DFT results

crystal, space group, case, functional, calculated bandgap energy [eV], observed
tetragonal AlBP₂, "P-4m2, tetragonal", uniaxial strain ∥ [100]: -2%, GLLB-SC, 0.8, -
Ba3Hf2SnO9, P-3m1, -, DD-r2SCANH with spin-orbit coupling, 6.9, -
2H-WSe₂, -, -, HSE06, 1.5, "band gap 1.25 eV (an indirect gap, at an unstated temperature)"
trigonal Sr₂HgF₆, "P-3m1, trigonal", -, HSE06, 4.6, -
Na3As-type Na₃P, -, -, HSE06, 1.1, -
tetragonal Cs₂CaF₄, "I4/mmm, tetragonal", -, r2SCAN0, 9.4, -
tetragonal Li₂CrO₄, "I-4, tetragonal", spin-paired calculation, PBE, 2.7, -
rock-salt ScN, -, -, r2SCAN, 0.3, band gap 0.9 eV
monoclinic NiBi₆Br, "Cm, monoclinic", -, r2SCAN, 0.0, -
monoclinic KTlF₄, "P2₁/m, monoclinic", -, r2SCAN, 2.6, -
triclinic NaHTeO₃, "P-1, triclinic", -, HSE06, 4.4, -
GaAl2P2As, P3m1, +2% biaxial strain in the (0001) plane, PBE0, 2.7, -
Li8HgCd3Cl16, C2/m, -, HSE06, 4.2, -
Y2S3, R-3c, -, r2SCAN, 2.9, "Y2S3 (monoclinic, P21/m): band gap 2.58 eV"
Ba3MgRe2O9, P-3m1, -, r2SCAN, 0.1, -
HgHfF6, R-3, -, HSE06, 5.8, -